First-principles data

TlLaSe2 (space group R-3m)
functional: r²SCAN+rVV10
cell volume per atom: 31.7 Å³/atom

InGaZnO4 (space group P2/m), vacancy of Zn next to a vacancy of Zn, an ordered alloy
functional: DFT (r2SCAN)
remark: v_Zn–v_Zn can rearrange into a lower defect
metastable (-/2-) level relative to the valence band maximum: 1.15 eV
metastable (2-/3-) level relative to the valence band maximum: 0.79 eV

ZnIrRhCa2 (space group Imm2)
functional: DFT (r2SCAN)
Ca-3d N(EF) per eV per Ca atom: 0.16
Rh-4d N(EF) per eV per Rh atom: 0.71
Ir-5d N(EF) per eV per Ir atom: 0.68
Zn-3d N(EF) per eV per Zn atom: 0.018

Au7Ca2 (space group Cmcm)
functional: DFT (r2SCAN)
Bader volume averaged over Ca sites: 13.4 Å^3
Bader volume averaged over Au sites: 22.0 Å^3

Al4GaAu3Y2 (space group P-4m2)
functional: DFT (r2SCAN)
(1/ρ)(dρ/dT) at 300 K: 0.36 % per K
resistivity ρ at T = 77 K: 3.3 uOhm cm
ρ_wire (8 nm, 300 K, best of three axes): 30 uOhm cm
current-weighted electron mean free path at 300 K: 8.7 nm
Drude relaxation time at 300 K: 10 fs
κe (Wiedemann–Franz, 300 K): 41 W/(m·K)

EuPO4 (space group P21/c)
functional: vdW-DF-cx
cell volume per atom: 11.9 Å³/atom
measured: volume 11.57 Å³/atom (diffraction)

Li3UO4 (space group I4/mmm), gap: HSE06, wavelength: 589, thickness: 500
functional: r²SCAN with independent particles and HSE06's gap, where absorption reaches 1 per μm
remark: 0.60 eV above the gap
absorption onset (α = 1 μm⁻¹): 4.26 eV

ZnAu4Ca2Si3 (space group P-4m2)
functional: DFT (r2SCAN)
Au 5d orbital occupancy per atom: 9.6
occupied Au 5d band center relative to the Fermi level: -5.59 eV
Zn 3d orbital occupancy per atom: 10
occupied Zn 3d band center relative to the Fermi level: -7.72 eV
Si 3p orbital occupancy per atom: 3.5
occupied Si 3p band center relative to the Fermi level: -3.54 eV

AlSc2F9 (space group P-3m1), n-type carriers
functional: HSE06 with spin–orbit coupling
thermoelectric power at 300 K and a carrier density of 1e+18 cm⁻³: -823 uV/K
thermoelectric power at 300 K and a carrier density of 1e+19 cm⁻³: -625 uV/K
thermoelectric power at 300 K and a carrier density of 1e+20 cm⁻³: -427 uV/K
thermoelectric power at 300 K and a carrier density of 1e+21 cm⁻³: -230 uV/K

NpHgCl3 (space group P-1)
functional: r²SCAN+rVV10
cell volume per atom: 29.8 Å³/atom

V4Y3PrO16 (space group C222)
functional: DFT (r2SCAN)
electron mass parallel to the a-axis: 1.0 m_0
c-axis electron effective mass: 1.4 m_0
electron effective mass along [010]: 1.4 m_0

NbRhO4 (space group I41md)
functional: r²SCAN shifted to the HSE06 gap
zero-frequency electronic refractive index: 2.67
high-frequency relative permittivity: 7.13
n at 589 nm: 2.88
long-wavelength Δn: 0.059
589 nm birefringence: 0.036
direct-transition absorption onset at α = 1 × 10⁴ cm⁻¹: 2.64 eV

YPuAs2 (space group R-3m)
functional: DFT (r2SCAN)
As 4p orbital occupancy per atom: 3.8
occupied As 4p band center relative to the Fermi level: -2.26 eV

GaAg9Mg2 (space group P4/mmm)
functional: DFT (r2SCAN)
plasma energy: 7.63 eV
r.m.s. Fermi speed: 11.6 ×10⁵ m/s
ρ0λ product: 10.2 ×10⁻¹⁶ Ω m²
minimum unscreened plasma frequency: 7.42 eV
Drude plasma energy (maximum over directions): 7.74 eV
ρλ product along the best axis: 9.82 ×10⁻¹⁶ Ω m²

Co68Hf14Nb18 glass
functional: DFT (r2SCAN)
remark: a learned potential made the glass; some cells are partly ordered
isochoric specific heat capacity from harmonic phonons at 500 K: 0.298 J/g·K
isochoric specific heat capacity from harmonic phonons at 600 K: 0.300 J/g·K

Ta3I7 (space group Cmce)
functional: r²SCAN with spin–orbit coupling
valence-band spin-splitting energy: 0.00 meV
coefficient α of the SOC-induced valence-band spin splitting: 0.00 eV Å
energy separation of the spin-split conduction bands: 0.00 meV
conduction-band spin-splitting coefficient α: 0.00 eV Å